Q: What does vdW-DF3-opt2 give for the indium gallium aluminum nitride InGa2Al3N6 in P3m1?
A: The E_f is -0.94 eV/atom.

Q: What does DFT (r2SCAN) give for Rb2NaTiOF5 in I4mm?
A: The E_f is -3.31 eV/atom.

Task: estimate the vdW-DF-cx result for B2 YMg.
Answer: E_f -0.10 eV/atom
Experimentally, it has a formation enthalpy of -0.131 eV per atom (by calorimetry).

Q: What does r2SCAN+rVV10 give for MgAgBi intermetallic in R3m?
A: The E_f is -0.08 eV/atom.

Task: estimate the r2SCAN+rVV10 result for the barium gallium fluoride BaGaF5 in P212121.
Answer: E_f -3.58 eV/atom

Task: estimate the r2SCAN+rVV10 result for PdTeICl in P-1.
Answer: E_f -0.47 eV/atom

Task: estimate the DFT (r2SCAN) result for Y4AsS3 in I4/mmm.
Answer: E_f -2.21 eV/atom

Q: What does DFT (r2SCAN) give for Ti3VGa2 intermetallic in Cmmm?
A: The E_f is -0.41 eV/atom.

Task: estimate the DFT (PBEsol) result for the hafnium nickel arsenide HfNiAs in P63/mmc.
Answer: E_f -0.82 eV/atom

Task: estimate the HSE06+D3(BJ) result for Al2AsPSe8 in C2.
Answer: E_f -0.40 eV/atom

Task: estimate the DFT (r2SCAN) result for L21 Rh2MnSi.
Answer: E_f -0.74 eV/atom

Q: What does DFT (r2SCAN) give for VIr5Al4 intermetallic in P4/mmm?
A: The E_f is -0.94 eV/atom.

Task: estimate the DFT (r2SCAN) result for the yttrium zinc tantalum nitride Y2Zn2TaN5 in R-3m.
Answer: E_f -1.10 eV/atom

Q: What does DFT (r2SCAN) give for BaGa2Se4 in Cccm?
A: The E_f is -1.29 eV/atom.

Task: estimate the r2SCAN+rVV10 result for Ba6Se3SCl2 in C2/m.
Answer: E_f -2.37 eV/atom

Task: estimate the DFT (r2SCAN) result for InGeSe3 in P-31m.
Answer: E_f -0.52 eV/atom